Computed values

ZnN₄H₈Te (P2₁, #4)
functional: r²SCAN+rVV10
heat of formation: -0.20 eV per atom

BaNpNbO6 (P-31c)
functional: r²SCAN
heat of formation: -3.18 eV per atom

YScI₆ (C2, #5)
functional: r²SCAN+rVV10
heat of formation: -1.52 eV per atom

MgZrAuAg (F4̄3m, #216)
functional: WC
heat of formation: -0.44 eV per atom

Fe₃Pt₄Zn (Pmmm, #47)
functional: r²SCAN
heat of formation: -0.38 eV per atom

Y₁₁RhF₃₆ (P1, #1)
functional: r²SCAN
heat of formation: -4.19 eV per atom

HoOCl (P4/nmm)
functional: r²SCAN
heat of formation: -3.45 eV per atom
measured: formation enthalpy = -995.4 kJ/mol (powder, 298 K, oxide melt drop solution calorimetry)

ordered LiBa₀.₅Ca₀.₅P (P3̄m1, #164)
functional: r²SCAN+SOC
heat of formation: -1.15 eV per atom